Calculated properties

| crystal | symmetry | system | method | remark | result | expt. |
|---|---|---|---|---|---|---|
| Mg2I3Br | C2/m | - | r²SCAN+rVV10 | - | m*_DOS,h 1.8 m0; effective density of states for holes at T = 300 K 6e+19 cm⁻³; energy offset between the first and second valence bands 0.10 eV | - |
| YMn2Al2C | P4/mmm | - | r²SCAN with spin–orbit coupling | - | orbital moment μL of C for spins parallel to the c axis -0.002 μB; orbital moment μL of C for spins parallel to the a axis 0.001 μB | - |
| GeTeSe | P1 | at a temperature of 300 K | r²SCAN+rVV10 | - | lattice thermal conductivity κL of an individual 100 nm crystallite along the a axis 4.0 W/(m·K); lattice thermal conductivity along the b axis within a single 100 nm grain 1.2 W/(m·K); lattice contribution to the thermal conductivity along c within one grain of size 100 nm 0.57 W/(m·K) | - |
| SrSc4In5 | P4/mmm | - | r2SCAN | - | average volume per atom 24.2 Å³/atom | - |
| ScCdGa | P-6m2 | - | HSE06 | - | average volume per atom 19.8 Å³/atom | - |
| NbIrCo2 | Ama2 | - | r2SCAN | - | density of states N(E) averaged over approximately EF ± 0.4 eV 0.818 states/eV per atom; degree of spin polarisation around EF -54.98 %; maximum local spin moment 1.329 μB | - |
| Sr3RhO5 | C2/c | - | r2SCAN | the magnetic order is undecided | max. atomic moment 0.54 μB; saturation magnetic polarisation Js 0.09 T; magnitude of the spin polarisation P at the Fermi energy 100 %; magnetic energy difference ΔE = E_other − EFM (lowest-energy other order) 2 meV per magnetic atom | - |
| Sn2AsTe | R-3m | - | r²SCAN+rVV10 | - | ρ × λ (worst axis) 13.0 ×10⁻¹⁶ Ω m² | - |
| ilmenite-type ZnSnO3 | R-3 | nickel dopant on a tin site | r²SCAN with HSE06 band edges | further charges may be stable | trap level Et − Ev (-1/0) 2.48 eV; trap depth Ec − Et (-1/0) 0.87 eV; trap level Et − Ev (-2/-1) 2.77 eV; trap depth Ec − Et (-2/-1) 0.58 eV | - |
| Ta5C3P2 | R-3m | - | r2SCAN | - | formation energy per atom -0.81 eV/atom | - |
| RhIrO4 | Cmmm | - | r2SCAN | - | Rh-site Vzz -3.33 ×10²¹ V/m² | - |
| β-Si3N4 | - | phosphorus–carbon complex (P_Si–C_N) | HSE06 | some electrons of C_N–P_Si(-4) may be the host's own; C_N–P_Si(-4) may not be converged; some electrons of P_Si(-3) may be the host's own | binding energy (isolated defects minus complex) for n-type limit, EF = Ec -1.22 eV | - |
| VSeCl | C2/m | - | r²SCAN+rVV10 shifted to the HSE06 gap | - | b-axis refractive index at 589 nm 2.42; refractive index at 589 nm in a direction 9° from the a axis 2.45; n(589 nm) nearly ⊥ ab 3.58 | - |
| Ba6AuN | P-31m | - | r²SCAN+rVV10 | - | net spin moment 0.20 μ_B/atom | - |
| T′-La2PdO4 | I4/mmm | - | PET-OMat-S (machine-learned potential) | - | average volume per atom 15.1 Å³/atom | volume 14.82 Å³/atom (diffraction) |
| RbLiO | Pnma | - | r2SCAN | - | phonon free energy at 50 K 51 meV/atom; phonon free energy at 100 K 47 meV/atom; phonon free energy at 200 K 31 meV/atom; phonon free energy at 298 K 6 meV/atom; phonon free energy at 600 K -110 meV/atom; phonon free energy at 1000 K -319 meV/atom | - |
| ScZrRh6 | P6_3/mmc | - | r2SCAN | - | formation energy per atom -0.66 eV/atom | - |
| Ca4Sb2Te | I-42d | - | HSE06 with spin–orbit coupling | - | ratio of electrical conductivity to relaxation time at 900 K without doping 0.00038 ×10¹⁸ per Ω m s | - |
| Zr6O11 | Pmm2 | - | r2SCAN | - | maximum phonon wavenumber 719 1/cm; highest zone-centre LO frequency 709 1/cm; average phonon frequency ⟨ω⟩ 354 1/cm; equivalent Debye temperature for the first phonon frequency moment 678 K; largest phonon band gap 0 1/cm; zero-point energy (ZPE) 65.8 meV/atom | - |
| Nb4CuSi | P4/mcc | - | r2SCAN | - | mean Bader effective charge QB of Nb 0.60 e; mean Bader effective charge QB of Cu -1.13 e; mean Bader effective charge QB of Si -1.26 e | - |
| Cs3ClF2 | P-3m1 | - | r²SCAN+rVV10 | - | formation energy per atom -2.69 eV/atom | - |
| YbClF | P4/nmm | - | r2SCAN | - | ion-clamped dielectric constant 3.84; lattice contribution to the static dielectric constant 5.64; refractive index 1.96; optical birefringence 0.137; sub-gap reflectivity R 0.105; electronic polarizability αe 5.98 Å³ per formula unit | - |
| InGaZnO4 | P2/m | zinc–gallium complex (Zn_Ga–Ga_Zn), ordered alloy | PBE0 | - | trap level Et − Ev (0/+1) 0.58 eV | - |
| Li2PdF5 | Cmcm | - | r2SCAN | - | net spin moment 0.00 μ_B/atom | - |